We ran r2SCAN on Nd2SnS5 (Pbam) (at 600 K) and found that its phonon thermal conductivity in the a direction inside one 100 nm grain is 0.90 W/m·K, its intragrain lattice thermal conductivity along b for a grain size of 100 nm is 1.2 W/m·K and its κL along c in a single 100 nm grain is 1.8 W/m·K.
When wurtzite GaN (P63mc) is calculated with revPBE, the static dielectric constant is 11. When it is measured, the static permittivity is 10 (wurtzite).
We ran r2SCAN on monoclinic La2PdPtSn4 (Pm, #6) and found that its computed electronic band gap Eg with SOC included is 0.00 eV.
We ran r2SCAN on orthorhombic MgRh2Bi2 (Pmmn, #59) and found that its mean net atomic charge of Mg from Bader analysis is 1.60 e, its mean net atomic charge of Rh from Bader analysis is -0.97 e and its mean net atomic charge of Bi from Bader analysis is 0.17 e.
When monoclinic C8H11ClCoN3O5P (C2/m, #12) is calculated with r2SCAN+rVV10 shifted to the HSE06 gap, the refractive index at 589 nm at 25° to the c axis is 1.51, the b-axis refractive index at 589 nm is 1.73 and the principal refractive index at 589 nm (15° from a) is 1.82.
We ran r2SCAN on Ba3La2Cr2Ti3O15 (Cmmm) and found that its Néel temperature is 120 K, its magnetic transition temperature from mean-field theory (MFT) is 328 K, its Curie–Weiss temperature is -380 K, its magnon bandwidth W is 59 meV and its maximum magnon propagation speed is 26 km s⁻¹.
When tetragonal LaV4Fe8 (I4/mmm, #139) is calculated with r2SCAN, the ωp is 2.28 eV, the root mean square (RMS) electron velocity on the Fermi surface is 2.54 ×10⁵ m/s, the interconnect figure of merit ρλ is 26.4 ×10⁻¹⁶ Ω m², the smallest intraband plasma frequency is 2.07 eV, the Drude plasma energy (maximum over directions) is 2.65 eV and the best-axis ρλ is 22.0 ×10⁻¹⁶ Ω m².
When brownmillerite Sr2In2O5 (Ima2, #46) (+1.6% uniaxial strain along [100]) is calculated with PET-MAD-S 1.6 (machine-learned potential), the volume per atom is 16 A^3/atom. Measurements on unstrained Sr2In2O5 (Ima2) find a volume of 15.46 Å³/atom (diffraction).
We ran r2SCAN+rVV10 on a-Ge45Te50Se5 (remark: a learned potential made the glass) and found that its isochoric specific heat capacity from harmonic phonons at 100 K is 0.195 J/(g K), its isochoric specific heat capacity from harmonic phonons at 150 K is 0.221 J/(g K), its isochoric specific heat capacity from harmonic phonons at 200 K is 0.232 J/(g K), its isochoric specific heat capacity from harmonic phonons at 250 K is 0.238 J/(g K), its isochoric specific heat capacity from harmonic phonons at 300 K is 0.241 J/(g K) and its isochoric specific heat capacity from harmonic phonons at 400 K is 0.244 J/(g K).
We ran r2SCAN with HSE06 band edges on a native Mg interstitial (Mg_i) in trirutile-type magnesium tantalate (in the growth that favours it most) (remark: further charges may be stable) and found that its defect formation energy at the valence band maximum (q = +2) is -5.73 eV and its defect formation energy at the valence band maximum (q = +1) is -1.85 eV.
We ran r2SCAN on Sr at infinite dilution in Cu2Sb-type manganese aluminum germanide (P4/nmm, #129) (remark: it replaces Al) and found that its heat of solution ΔH_sol at the solubility limit is 3.30 eV and its volume change of the host lattice is 26.0 Å³ per solute atom.
When Li2BiS3 (P-1) is calculated with r2SCAN, the number of 6s electrons per bismuth atom in filled states is 1.9, the DOS-weighted average of E − E_VBM over occupied Bi 6s states is -10.18 eV, the number of 6p electrons per bismuth atom in filled states is 2.2, the number of 3p electrons per sulfur atom in filled states is 4.8 and the DOS-weighted average of E − E_VBM over occupied S 3p states is -2.29 eV.
When tetragonal Ir4InB4 (P4_2/n, #86) is calculated with r2SCAN, the volume-normalized absorption cross section of a small nanosphere in water (400–700 nm) is 11 μm²/μm³ and the volume-normalized absorption cross section of a small nanosphere in water (700–1350 nm) is 4.7 μm²/μm³.
When cubic TiMnIrGe (F-43m, #216) is calculated with PBEsol0, the computed largest energy gap near the Fermi level is 1.893 eV and the computed HOMO-LUMO energy gap ΔEHL is 1.893 eV.
When LaNiPtAl5 (Imm2) is calculated with r2SCAN, the ε2 at 3 eV excluding the intraband (Drude) term is 14 and the ε2 at 5 eV excluding the intraband (Drude) term is 8.7.
When Eu on Al's site in AlN (P42/mnm) is calculated with r2SCAN with HSE06 band edges, the PL band width W(300 K) for hole capture by the -1 state is 0.56 eV.
When hexagonal Nb3C2P (P6_3/mmc, #194) is calculated with r2SCAN, the niobium 4d density of states at the Fermi energy per eV per niobium atom is 0.71, the carbon 2p density of states at the Fermi energy per eV per carbon atom is 0.25 and the phosphorus 3p density of states at the Fermi energy per eV per phosphorus atom is 0.21.
When triclinic Bi25FeO39 (P1, #1) is calculated with r2SCAN+U, the shear modulus G is 30.9 GPa, the modulus of elasticity in tension is 76.6 GPa, the Poisson coefficient is 0.24, the crystal density is 9.12 g/cm³, the bulk modulus is 48.3 GPa and the A^U is 0.60.
When monoclinic Li2MgZrSe4 (P2/m, #10) is calculated with WC (remark: doubtful: it includes the strain energy of another functional's geometry), the formation energy is -1.3 eV/atom.
We ran r2SCAN on Ca2LaIr (Pnma) and found that its ωp is 1.72 eV, its root mean square (RMS) electron velocity on the Fermi surface is 2.49 ×10⁵ m/s, its interconnect figure of merit ρλ is 45.1 ×10⁻¹⁶ Ω m², its smallest intraband plasma frequency is 1.47 eV, its Drude plasma energy (maximum over directions) is 1.85 eV and its best-axis ρλ is 39.1 ×10⁻¹⁶ Ω m².
When rhombohedral Fe2(PO4)3 (R-3c, #167) is calculated with r2SCAN+U, the B/G is 2.60, the speed of longitudinal sound waves is 6.97 km s⁻¹, the shear sound velocity is 3.52 km s⁻¹, the average elastic wave velocity vm is 3.94 km s⁻¹, the Debye temperature (ΘD) is 482 K and the lower limit of lattice thermal conductivity is 1.3 W/m·K.
We ran PBE0 on the complex formed by the Ge vacancy and F at the O position (VGe–FO) in quartz-type germanium dioxide (remark: F_O–v_Ge(+1) can rearrange into a lower defect; F_O–v_Ge can rearrange into a lower defect; v_Ge can rearrange into a lower defect) and found that its binding energy Eb for F_O[1+] + V_Ge[0] → (F_O-V_Ge)[1+] (positive means attraction) is 2.42 eV.
When cubic LuS(100)/mullite-type Bi2Al4O9(010) is calculated with r2SCAN+rVV10, the shortest nearest-neighbour distance across the interface is 1.94 Å and the potential step due to the interface dipole is -1.20 eV.
We ran HSE06 on orthorhombic Tm2MoSbO8 (Cmmm, #65) (remark: 4f moments left out) and found that its largest sphere-integrated Mo moment magnitude is 0.50 Bohr magnetons.